PBEsol run on L12 CuAu3 finished: polycrystalline Poisson's ratio ν (Hill average) = 0.403, longitudinal sound speed in the polycrystalline material = 3.593 km s⁻¹, transverse wave speed c_T in a polycrystalline solid = 1.451 km s⁻¹, Debye temperature from elastic constants = 195.6 K
PBEsol run on B1 sodium bromide finished: polycrystalline Poisson's ratio ν (Hill average) = 0.264, longitudinal sound speed in the polycrystalline material = 3.413 km s⁻¹, transverse wave speed c_T in a polycrystalline solid = 1.931 km s⁻¹, Debye temperature from elastic constants = 216.2 K; vs measured: Poisson's ratio = 0.26 (cubic, polycrystal, 293 K), longitudinal speed of sound = 3.33 km/s (NaCl structure, polycrystal, derived from elastic constants and density, VRH average), transverse speed of sound = 1.912 km/s (rock salt, 300 K, Hill average of single-crystal elastic constants, ultrasonic pulse), Debye temperature = 225 K (measured at about half the Debye temperature)
PBE run on InW3 [Fm-3m, No. 225] finished: polycrystalline Poisson's ratio ν (Hill average) = 0.399
PET-OMAD-S (machine-learned potential) run on NaCl-type rubidium bromide finished: polycrystalline Poisson's ratio ν (Hill average) = 0.269, longitudinal sound speed in the polycrystalline material = 2.505 km s⁻¹, transverse wave speed c_T in a polycrystalline solid = 1.408 km s⁻¹, Debye temperature from elastic constants = 136.3 K; vs measured: Poisson's ratio = 0.298 (NaCl structure, polycrystal, 298 K, Voigt-Reuss-Hill average of single-crystal constants, from single-crystal elastic constants), longitudinal speed of sound = 2.58 km/s (B1, polycrystal), transverse speed of sound = 1.37 km/s (B1, polycrystal), Debye temperature = 136.3 K (NaCl structure, 0 K, from elastic constants, low-temperature limit)
PBEsol run on cubic boron arsenide, +3% uniaxial deformation along [111] finished: polycrystalline Poisson's ratio ν (Hill average) = 0.130, longitudinal sound speed in the polycrystalline material = 7.548 km s⁻¹, transverse wave speed c_T in a polycrystalline solid = 4.921 km s⁻¹, Debye temperature from elastic constants = 668.3 K; vs measured: unstrained BAs (cubic, F-43m): Poisson's ratio = 0.22; unstrained BAs (zincblende, F-43m): Debye temperature = 800 K
PBEsol run on rock-salt ZnO [Fm-3m] finished: polycrystalline Poisson's ratio ν (Hill average) = 0.335, longitudinal sound speed in the polycrystalline material = 6.354 km s⁻¹, transverse wave speed c_T in a polycrystalline solid = 3.163 km s⁻¹, Debye temperature from elastic constants = 494.5 K; vs measured: ZnO (P63mc): longitudinal speed of sound = 6350 m/s, transverse speed of sound = 2.86 km/s (298 K); ZnO (hexagonal, P63mc): Poisson's ratio = 0.358 (293 K, polycrystal average from single-crystal data); ZnO (wurtzite, P63mc): Debye temperature = 416 K (calorimetric, low-temperature limit)
PBEsol run on Zr4CN3 [Pm-3m, No. 221] finished: polycrystalline Poisson's ratio ν (Hill average) = 0.226, longitudinal sound speed in the polycrystalline material = 8.279 km s⁻¹, transverse wave speed c_T in a polycrystalline solid = 4.925 km s⁻¹, Debye temperature from elastic constants = 708.7 K
PET-OMAD-S (machine-learned potential) run on B1 lead telluride finished: polycrystalline Poisson's ratio ν (Hill average) = 0.285, longitudinal sound speed in the polycrystalline material = 2.816 km s⁻¹, transverse wave speed c_T in a polycrystalline solid = 1.543 km s⁻¹, Debye temperature from elastic constants = 159.1 K; vs measured: Poisson's ratio = 0.26, longitudinal speed of sound = 2807 m/s, transverse speed of sound = 1610 m/s (rock-salt, ultrasonic), Debye temperature = 168 K (rocksalt, single crystal, calorimetric, thermal relaxation calorimetry)
PBE run on rock-salt CaS [Fm-3m] finished: polycrystalline Poisson's ratio ν (Hill average) = 0.219, longitudinal sound speed in the polycrystalline material = 6.553 km s⁻¹, transverse wave speed c_T in a polycrystalline solid = 3.932 km s⁻¹, Debye temperature from elastic constants = 453.6 K
PBEsol run on Ti4CN3 [Pm-3m, No. 221] finished: polycrystalline Poisson's ratio ν (Hill average) = 0.207, longitudinal sound speed in the polycrystalline material = 10.37 km s⁻¹, transverse wave speed c_T in a polycrystalline solid = 6.303 km s⁻¹, Debye temperature from elastic constants = 981.4 K
PET-OMAD-S (machine-learned potential) run on perovskite KMgF3 [Pm-3m] finished: polycrystalline Poisson's ratio ν (Hill average) = 0.237, longitudinal sound speed in the polycrystalline material = 6.512 km s⁻¹, transverse wave speed c_T in a polycrystalline solid = 3.824 km s⁻¹, Debye temperature from elastic constants = 540.6 K; vs measured: Poisson's ratio = 0.233 (cubic perovskite, 293 K, Hill average of single-crystal elastic constants, ultrasonic pulse), longitudinal speed of sound = 6.683 km/s (perovskite, single crystal, 298 K, Hill average of single-crystal constants, ultrasonic pulse), transverse speed of sound = 3.87 km/s (perovskite structure, polycrystal), Debye temperature = 557 K (perovskite, single crystal, 298 K, from elastic constants, from Hill average velocities, ultrasonic pulse)
PBEsol run on Na (sodium) [Im-3m, No. 229], bcc starting configuration finished: polycrystalline Poisson's ratio ν (Hill average) = 0.339; vs measured: Poisson's ratio = 0.361 (Voigt-Reuss-Hill average of measured elastic constants)
PBE run on rock-salt PbSe [Fm-3m] finished: polycrystalline Poisson's ratio ν (Hill average) = 0.256, longitudinal sound speed in the polycrystalline material = 3.249 km s⁻¹, transverse wave speed c_T in a polycrystalline solid = 1.861 km s⁻¹, Debye temperature from elastic constants = 198.2 K; vs measured: Poisson's ratio = 0.29 (rock salt, ultrasonic sound velocity), longitudinal speed of sound = 3220 m/s (NaCl type), transverse speed of sound = 1760 m/s, or 1.76 km/s (NaCl type), Debye temperature = 138 K (cubic, single crystal)
PBEsol run on pyrite-type gold diantimonide finished: polycrystalline Poisson's ratio ν (Hill average) = 0.352, longitudinal sound speed in the polycrystalline material = 3.570 km s⁻¹, transverse wave speed c_T in a polycrystalline solid = 1.707 km s⁻¹, Debye temperature from elastic constants = 196.1 K; vs measured: Debye temperature = 152 K (from 197Au recoil-free fraction, Mössbauer recoil-free fraction)
PET-OMAD-S (machine-learned potential) run on half-Heusler LiCdAs [F-43m] finished: polycrystalline Poisson's ratio ν (Hill average) = 0.255, longitudinal sound speed in the polycrystalline material = 4.012 km s⁻¹, transverse wave speed c_T in a polycrystalline solid = 2.300 km s⁻¹, Debye temperature from elastic constants = 279.3 K
PBEsol run on RuSe2 (ruthenium diselenide) [Pa-3, No. 205] finished: polycrystalline Poisson's ratio ν (Hill average) = 0.237, longitudinal sound speed in the polycrystalline material = 5.994 km s⁻¹, transverse wave speed c_T in a polycrystalline solid = 3.519 km s⁻¹, Debye temperature from elastic constants = 449.2 K
PBEsol run on rocksalt hafnium carbide [Fm-3m, No. 225] finished: polycrystalline Poisson's ratio ν (Hill average) = 0.200, longitudinal sound speed in the polycrystalline material = 6.278 km s⁻¹, transverse wave speed c_T in a polycrystalline solid = 3.844 km s⁻¹, Debye temperature from elastic constants = 548.7 K; vs measured: Poisson's ratio = 0.16, Debye temperature = 461 K (NaCl type, 298 K, diffraction, X-ray Debye-Waller factors)
PBEsol run on rock-salt KCl [Fm-3m] finished: polycrystalline Poisson's ratio ν (Hill average) = 0.272, longitudinal sound speed in the polycrystalline material = 3.973 km s⁻¹, transverse wave speed c_T in a polycrystalline solid = 2.224 km s⁻¹, Debye temperature from elastic constants = 235.8 K; vs measured: Poisson's ratio = 0.29 (rocksalt), longitudinal speed of sound = 3.945 km/s (rock salt, 295 K, Hill average from single-crystal elastic constants, ultrasonic pulse), transverse speed of sound = 2.187 km/s (rock salt, 295 K, Hill average from single-crystal elastic constants, ultrasonic pulse), Debye temperature = 227 K (from elastic constants)
PBEsol run on antifluorite lithium sulfide finished: polycrystalline Poisson's ratio ν (Hill average) = 0.185, longitudinal sound speed in the polycrystalline material = 7.178 km s⁻¹, transverse wave speed c_T in a polycrystalline solid = 4.464 km s⁻¹, Debye temperature from elastic constants = 593.0 K
PBEsol run on rock-salt RbF [Fm-3m], at 3 GPa finished: polycrystalline Poisson's ratio ν (Hill average) = 0.334, longitudinal sound speed in the polycrystalline material = 3.915 km s⁻¹, transverse wave speed c_T in a polycrystalline solid = 1.954 km s⁻¹, Debye temperature from elastic constants = 239.3 K; vs measured: RbF (rock salt, Fm-3m) at ambient pressure: Poisson's ratio = 0.299 (295 K, Hill average of single-crystal constants, ultrasonic pulse), longitudinal speed of sound = 3.42 km/s (polycrystal), transverse speed of sound = 1.82 km/s (polycrystal); RbF (rocksalt, Fm-3m) at ambient pressure: Debye temperature = 222 K (from elastic constants, zero-temperature value from experimental elastic constants)
PET-OMAD-S (machine-learned potential) run on NiSi2 (nickel disilicide) [Fm-3m, No. 225] finished: polycrystalline Poisson's ratio ν (Hill average) = 0.356, longitudinal sound speed in the polycrystalline material = 6.748 km s⁻¹, transverse wave speed c_T in a polycrystalline solid = 3.186 km s⁻¹, Debye temperature from elastic constants = 453.1 K
PBEsol run on B3 beryllium telluride finished: polycrystalline Poisson's ratio ν (Hill average) = 0.225, longitudinal sound speed in the polycrystalline material = 4.725 km s⁻¹, transverse wave speed c_T in a polycrystalline solid = 2.816 km s⁻¹, Debye temperature from elastic constants = 330.7 K
PBEsol run on NbMo3 [Cmmm, No. 65] finished: polycrystalline Poisson's ratio ν (Hill average) = 0.312, longitudinal sound speed in the polycrystalline material = 6.329 km s⁻¹, transverse wave speed c_T in a polycrystalline solid = 3.309 km s⁻¹, Debye temperature from elastic constants = 439.1 K
PBEsol run on B2 cesium chloride finished: polycrystalline Poisson's ratio ν (Hill average) = 0.255, longitudinal sound speed in the polycrystalline material = 2.815 km s⁻¹, transverse wave speed c_T in a polycrystalline solid = 1.614 km s⁻¹, Debye temperature from elastic constants = 165.6 K; vs measured: Poisson's ratio = 0.27, longitudinal speed of sound = 2.82 km/s (CsCl type, 286 K, Hill average from single-crystal constants, ultrasonic pulse), transverse speed of sound = 1.585 km/s (CsCl structure, polycrystal, derived from elastic constants and density, VRH average), Debye temperature = 161.3 K (CsCl type, 286 K, from elastic constants, Hill average from single-crystal constants)